[r2SCAN+rVV10] TlI (Cmcm): phonon cut-off frequency ν_max = 95 1/cm, highest Γ-point LO phonon wavenumber = 95 1/cm, first moment of the normalized phonon density of states = 51 1/cm, Debye temperature from the mean phonon frequency = 97 K, widest phononic band gap = 0 1/cm, zero-point vibrational energy (ZPVE) = 9.4 meV atom⁻¹; vs measured: Debye temperature = 103 K (polycrystal, calorimetric, specific heat at 1.7-20 K)
[r2SCAN] MgHf6N8 (Fm-3m): plasma energy (minimum over polarisation directions) = 5.32 eV, ratio of the two largest principal plasma energies (smaller/larger) = 1, integrated solar absorptance A_sol of an optically flat surface = 48 %, luminous transmittance in daylight (10 nm film) = 90 %, −Re(ε)/Im(ε) at a wavelength of 633 nm = 0.00, R at 633 nm = 3 %